DFT results

When Pm-3m LaCd(110) on F-43m CuCl(110) is calculated with r2SCAN+rVV10 with HSE06 band edges (remark: this method failed a lab check: a barrier's change between two metals on one substrate), the electron barrier is 0.45 eV and the hole barrier is 1.91 eV.

We ran PBEsol on HSE06 bands+SOC on In2 S1 Se1 [Cm, No. 8] (-1% uniaxial strain along [010]) and found that its electron mobility at 300 K (mean over directions) is 158.0 cm²/(V s), its electron mobility at 300 K (along the stress) is 116.5 cm²/(V s), its electron mobility at 300 K (across the stress, on average) is 178.7 cm²/(V s), its hole mobility at 300 K (mean over directions) is 99.30 cm²/(V s), its hole mobility at 300 K (along the stress) is 84.82 cm²/(V s) and its hole mobility at 300 K (across the stress, on average) is 106.5 cm²/(V s).

We ran r²SCAN on TiNiIrPt [Pmmm] and found that its quadrupole coupling size (Ni) is 7.14 MHz and its highest NQR line (Ni) is 3.58 MHz.

When CuU3O10 [P-1] is calculated with r²SCAN, the bulk over shear modulus is 2.30, the longitudinal sound speed is 4.46 km/s, the transverse sound speed is 2.34 km/s, the mean sound speed is 2.62 km/s, the Debye temperature is 318 K and the minimum lattice thermal conductivity is 0.85 W/(m K).

We ran r²SCAN on Zn6Ga12Sn [R-3m] and found that its mean Bader basin volume (Zn) is 15.8 Å³, its mean Bader basin volume (Ga) is 18.5 Å³ and its mean Bader basin volume (Sn) is 26.4 Å³.

When NaCl-type KBr is calculated with PBEsol, the energy of formation is -1.74 eV/atom. Measurements on it find a formation enthalpy of -393.8 kJ/mol (B1, 298.15 K).

When Ag1 Hf1 Rh2 [P4/mmm, No. 123] is calculated with r²SCAN, the resistivity times mean free path along worst axis is 17.1 ×10⁻¹⁶ Ω m².

We ran r2SCAN+SOC on p-type transport in Ca1 Na2 O7 P2 [P-1, No. 2] (remark: The holes are so heavy that they may hop rather than move in bands, which the calculation assumes) and found that its Seebeck coefficient at 300 K (doping 1e+18 per cm³) is 824 μV/K, its Seebeck coefficient at 300 K (doping 1e+19 per cm³) is 626 μV/K, its Seebeck coefficient at 300 K (doping 1e+20 per cm³) is 427 μV/K and its Seebeck coefficient at 300 K (doping 1e+21 per cm³) is 227 μV/K.

When Ag2 Sr1 Y1 [Amm2, No. 38] is calculated with r²SCAN, the absorption of a small sphere in water (400 to 700 nm) is 36 μm²/μm³ and the absorption of a small sphere in water (700 to 1350 nm) is 6.4 μm²/μm³.

When SiS3 [P21/m] (at 1.5 GPa) is calculated with r2SCAN+rVV10, the reflectance at 589 nm is 37.00 %, the refractive index at 589 nm is 2.804, the extinction coefficient at 589 nm is 1.825, the refractive index at 193 nm is 2.466 and the extinction coefficient at 193 nm is 2.086.

When ilmenite-type NiTiO3 is calculated with PBEsol, the largest spin moment on one atom is 1.486 μB. As measured, it has an ordered moment of 2.25 μB (powder, for Ni, neutron diffraction).

We ran HSE06 on In1 Ni6 Ta1 [P4/mmm, No. 123] and found that its volume is 12.2 Å³/atom.

When In0.3125Ga0.6875As/In0.125Ga0.875As0.875Sb0.125 on GaAs(001) is calculated with HSE06+SOC, the electron barrier from the first layer into the second is 0.125 eV, the hole barrier from the first layer into the second is -0.127 eV, the computed first layer's gap is 0.878 eV and the computed second layer's gap is 0.877 eV.

When Ti4SeTe7 [Pm] is calculated with r2SCAN+rVV10, the volume is 27.6 Å³/atom.

When amorphous Hf55Al21La18Lu6 oxide is calculated with r2SCAN with HSE06's shift (remark: a learned potential made the glass), the computed Tauc gap is 5.682 eV and the refractive index at 633 nm is 1.981.

When B1 Pt3 Sr1 Zn1 [P6/mmm, No. 191] is calculated with r²SCAN, the shear modulus is 67.4 GPa, the Young's modulus is 176 GPa, the Poisson ratio is 0.31, the density is 12.7 g/cm³, the hydrostatic bulk modulus is 151 GPa and the universal anisotropy index is 0.39.

We ran r²SCAN on the (010) face of O13 P4 Y2 [C2221, No. 20] (terminated by 2 O, with P2O2 beneath, from the bulk band edges) and found that its surface ionization energy is 8.85 eV.

We ran HSE06+SOC on the In0.25Al0.75As0.75Sb0.25/In0.3125Al0.4375Ga0.25As heterojunction on a (001) InP substrate and found that its electron barrier from the first layer into the second is -0.402 eV, its hole barrier from the first layer into the second is 0.088 eV, its computed first layer's gap is 1.589 eV and its computed second layer's gap is 1.275 eV.

We ran r2SCAN+rVV10 on P-3m1 CaI2 (0001)/I4/mmm La2O2Te (101) and found that its work of separation is 0.234 J/m², its shortest distance across is 3.53 Å and its interface dipole is 0.191 eV.

We ran PBEsol on Cu1 Li1 Pt2 [Fm-3m, No. 225] (remark: without LO-TO splitting) and found that its top optical phonon is 445 cm-1.

We ran r²SCAN on Al3 Au8 Zn2 [Cmmm, No. 65] and found that its mean interband ε2 from 800 to 2500 nm is 58.

We ran PBEsol on Co2 Mg2 Pb1 [P4/mbm, No. 127] and found that its volume is 16.9 Å³/atom.

When B4 Co11 Lu3 [P6/mmm, No. 191] is calculated with r²SCAN (remark: the magnetic order is undecided), the net moment is 0.59 μB/atom.

When substitutional terbium on the zirconium site (Tb_Zr) in N2 O1 Zr2 [P1, No. 1] (site 1a at 0.79 0.32 0.04) is calculated with r2SCAN with HSE06 band edges (remark: further charges may be stable; 4f levels left out), the transition level above valence band (0/-1) is 0.14 eV and the transition level below conduction band (0/-1) is 2.51 eV.